{"formula": "YCdTlPb", "sg": "Pmmm, no. 47", "xc": "PBEsol, quasi-harmonic to first order", "mean linear thermal expansion at 300 K by PBEsol [10⁻⁶/K]": 19.2, "mean Grüneisen parameter at 300 K by PBEsol": 2.02, "thermal pressure coefficient at 300 K by PBEsol [MPa/K]": 3.33}
{"formula": "B1 RbCl", "xc": "PBEsol, quasi-harmonic to first order", "mean linear thermal expansion at 300 K by PBEsol [10⁻⁶/K]": 38.4, "mean Grüneisen parameter at 300 K by PBEsol": 1.59, "measured": "linear thermal expansion coefficient = 40.2 10⁻⁶/K (295 K, compiled room-temperature measurements), Grüneisen parameter = 1.629 (rock salt, 298 K)"}
{"formula": "Ti₅Si₃N", "sg": "P6₃/mcm, no. 193", "xc": "PBEsol, quasi-harmonic to first order", "mean linear thermal expansion at 300 K by PBEsol [10⁻⁶/K]": 8.2, "mean linear thermal expansion from 300 to 1000 K by PBEsol [10⁻⁶/K]": 9.4, "mean Grüneisen parameter at 300 K by PBEsol": 1.57, "thermal pressure coefficient at 300 K by PBEsol [MPa/K]": 4.12}
{"formula": "Th₂CO", "sg": "R3̄m, no. 166", "xc": "PBEsol, quasi-harmonic to first order", "mean linear thermal expansion at 300 K by PBEsol [10⁻⁶/K]": 7.1, "mean linear thermal expansion from 300 to 1000 K by PBEsol [10⁻⁶/K]": 7.8, "mean Grüneisen parameter at 300 K by PBEsol": 1.62, "thermal pressure coefficient at 300 K by PBEsol [MPa/K]": 3.49}
{"formula": "Mg₂Co₅SiB₂", "sg": "P4/mbm, no. 127", "xc": "PBEsol, quasi-harmonic to first order", "mean linear thermal expansion at 300 K by PBEsol [10⁻⁶/K]": 9.1, "mean linear thermal expansion from 300 to 1000 K by PBEsol [10⁻⁶/K]": 10.6, "mean Grüneisen parameter at 300 K by PBEsol": 1.64, "thermal pressure coefficient at 300 K by PBEsol [MPa/K]": 5.48}
{"formula": "AgZnAl", "sg": "Ama2, no. 40", "xc": "PBEsol, quasi-harmonic to first order", "mean linear thermal expansion at 300 K by PBEsol [10⁻⁶/K]": 21.1, "mean Grüneisen parameter at 300 K by PBEsol": 2.38, "thermal pressure coefficient at 300 K by PBEsol [MPa/K]": 6.05}
{"formula": "LiLuCo₂B₈", "sg": "Amm2, no. 38", "xc": "PBEsol, quasi-harmonic to first order", "mean linear thermal expansion at 300 K by PBEsol [10⁻⁶/K]": 6.7, "mean linear thermal expansion from 300 to 1000 K by PBEsol [10⁻⁶/K]": 8.8, "mean Grüneisen parameter at 300 K by PBEsol": 1.29, "thermal pressure coefficient at 300 K by PBEsol [MPa/K]": 4.08}
{"formula": "Al₂SiCN₂", "sg": "R3m, no. 160", "xc": "PBEsol, quasi-harmonic to first order", "mean linear thermal expansion at 300 K by PBEsol [10⁻⁶/K]": 3.0, "mean linear thermal expansion from 300 to 1000 K by PBEsol [10⁻⁶/K]": 4.9, "mean Grüneisen parameter at 300 K by PBEsol": 0.78, "thermal pressure coefficient at 300 K by PBEsol [MPa/K]": 1.84}